Computed values

r2SCAN run on In1 Mn1 Ni1 Rh1 [F-43m] finished: reflectance (450 nm) = 44 %, reflectance (550 nm) = 46 %, reflectance (633 nm) = 52 %, reflectance (650 nm) = 53 %
HSE06 with spin–orbit coupling run on Ag1 In1 Se2 [R-3m] finished: undoped carriers of each sign (300 K) = 3.5e+18 per cm³, undoped carriers of each sign (600 K) = 3.7e+19 per cm³, undoped carriers of each sign (900 K) = 9.6e+19 per cm³
r2SCAN run on Am1 Ba2 O6 Pu1 [Fm-3m] finished: sizes of spin moments (with spin-orbit coupling, Pu) = 3.37 μB, sizes of spin moments (with spin-orbit coupling, Am) = 4.36 μB
r2SCAN with spin–orbit coupling run on Sr2TeS [R-3m], holes finished: Seebeck coefficient at 900 K (doping 1e+18 per cm³) = 595 μV/K, Seebeck coefficient at 900 K (doping 1e+19 per cm³) = 399 μV/K, Seebeck coefficient at 900 K (doping 1e+20 per cm³) = 217 μV/K, Seebeck coefficient at 900 K (doping 1e+21 per cm³) = 98 μV/K
r2SCAN run on Hf1 Ir1 O6 Y1 [P-31c] finished: mean spins with what they induce (Ir) = 1.93 μB
PET-MAD-S 1.6 (machine-learned potential) run on Nb1 Si1 Y1 [P4/nmm] finished: energy of formation = -0.7 eV/atom
r2SCAN run on Cd2 Na3 O6 Sb1 [C2/m] finished: mean phonon frequency (Na) = 201 cm-1, mean phonon frequency (Cd) = 136 cm-1, mean phonon frequency (Sb) = 228 cm-1, mean phonon frequency (O) = 406 cm-1
r2SCAN run on As3 Mn5 [Imm2] finished: energy of formation = -0.4 eV/atom
PBEsol run on At2 Ge1 [P63mc] finished: hole mass (harmonic mean over directions) = 1.125 m_e
r2SCAN+U run on H2 Mn1 O7 P2 [C2/c] finished: net moment = 0.0 μB/atom
r2SCAN with HSE06 band edges run on wurtz-stannite Li2CdSnS4, N_{S}, site 2a at 0 0.68 0.63 finished: emission width at 300 K (electron capture at charge 0) = 0.49 eV
HSE06 run on Ag3 Sn1 [P63/mmc] (remark: doubtful: it includes the strain energy of another functional's geometry) finished: energy of formation = 0.0 eV/atom; vs experiment: Ag3 Sn1 (Pmmn): formation enthalpy -18.76 kJ/mol (298.15 K, solid-state EMF at 327-427 K)
HSE06 with spin–orbit coupling run on ordered Sn0.5Ge0.5O2 [I41md], mobile holes (h⁺) finished: Seebeck coefficient at 300 K (doping 1e+18 per cm³) = 541 μV/K, Seebeck coefficient at 300 K (doping 1e+19 per cm³) = 345 μV/K, Seebeck coefficient at 300 K (doping 1e+20 per cm³) = 162 μV/K, Seebeck coefficient at 300 K (doping 1e+21 per cm³) = 49 μV/K
r2SCAN run on Cu3 Ga8 Pd2 [Cmmm] finished: interband ε2 (0.5 eV) = 93, interband ε2 (0.75 eV) = 59, interband ε2 (1 eV) = 36, interband ε2 (1.25 eV) = 25, interband ε2 (1.5 eV) = 21, interband ε2 (2 eV) = 23
r2SCAN run on Mg4 Pd1 Y5 [P4/mmm] finished: volume = 26 Å³/atom
r2SCAN run on O2 S1 Yb2 [P-3m1], at 600 K finished: cubic forces at classical thermal displacements percent of harmonic = 23, four phonon percent of heat carrying phonons scattering = 11, tunnelling percent of conductivity = 2
r2SCAN run on Ge4 Ir3 Ni1 Sr2 [P-4m2], Mössbauer hyperfine parameters of 193Ir finished: mean isomer shift against Ir metal = 0.61 mm/s
r2SCAN run on Cr1 Mn1 Pt14 [P4/mmm] finished: quadrupole coupling size (Mn) = 1.19 MHz, highest NQR line (Mn) = 0.357 MHz
r2SCAN with spin–orbit coupling run on BaCaGeS4 [P21/m], holes finished: highest power factor over relaxation time (300 K) = 11 ×10¹⁰ W/(m K² s), highest power factor over relaxation time (600 K) = 20 ×10¹⁰ W/(m K² s), highest power factor over relaxation time (900 K) = 28 ×10¹⁰ W/(m K² s)
r2SCAN+rVV10 run on Ta5As4 [I4/m] finished: calculated band gap = 0.0 eV
r2SCAN run on Al2 Ga1 Sb3 [P3m1] finished: energy of formation = -0.2 eV/atom
r2SCAN run on Bi2 Cl1 O4 Tm1 [P4/mmm] finished: mean electron mass = 0.29 m_e
r2SCAN run on BaIrIn2 [Cmcm] finished: field gradient Vzz (Ba) = 10.0 ×10²¹ V/m², field gradient's asymmetry (Ba) = 0.87, quadrupole coupling size (Ba) = 57.1 MHz, highest NQR line (Ba) = 31.9 MHz, field gradient Vzz (In) = 11.3 ×10²¹ V/m², field gradient's asymmetry (In) = 0.01
r2SCAN+rVV10 with HSE06 band edges run on MgF2(100) (P42/mnm) grown on CaMg2Bi2(10-11) (P-3m1) finished: valence offset (film less substrate) = -8.05 eV, conduction offset (film less substrate) = 1.01 eV
PET-MAD-S 1.6 (machine-learned potential) run on Cs3H2F [I4/mmm] finished: elastic constant C44 = 5.06 GPa, Poisson's ratio (Hill average) = 0.221, longitudinal speed of sound in a polycrystal = 2.476 km/s, transverse speed of sound in a polycrystal = 1.482 km/s, elastic Debye temperature = 157.0 K
r2SCAN+U run on Rb2KMnO4 [Imm2] finished: electron density of states mass = 8.7 m_e, effective density of conduction states at 300 K = 6.5e+20 per cm³, distance to the next conduction band of its spin = 0.12 eV, distance to the conduction bottom of the other spin = 0.27 eV, hole mass = 4.1 m_e, hole density of states mass = 2.5 m_e
r2SCAN run on Y2Zn16In [R3m] finished: calculated band gap = 0.0 eV
r2SCAN run on Cu2 Si4 Sr3 [C2/m] finished: mean Bader charge (Sr) = 1.38 e, mean Bader charge (Cu) = -0.57 e, mean Bader charge (Si) = -0.75 e
r2SCAN+rVV10 run on Cs2 Ho1 Se4 Y1 [P2/m] finished: electron mass (at 4° from the normal to the ab plane) = 0.57 m_e, electron mass (across that direction) = 0.44 m_e
r2SCAN run on Mo1 Pt4 Ti5 [P4/mmm] finished: field gradient Vzz (Mo) = 4.46 ×10²¹ V/m², field gradient's asymmetry (Mo) = 0.04, quadrupole coupling size (Mo) = 2.37 MHz, highest NQR line (Mo) = 0.712 MHz
HSE06 run on Cu2HgGeTe2Se2 [C2], F on Se's site finished: transition level above valence band (+1/0) = 0.42 eV, transition level below conduction band (+1/0) = 0.00 eV
PET-MAD-S 1.6+D3(BJ) (machine-learned potential) run on Ba4AsSe2I [P2/m] finished: lowest optical phonon at the zone centre (negative if imaginary) = 42.50 cm⁻¹